Rb3U3Ge2O13 (P-62c): theory against experiment

Volume
- calculated, r2SCAN+U: 16.9 Å³/atom
- measured: 16.68 Å³/atom (293 K, diffraction)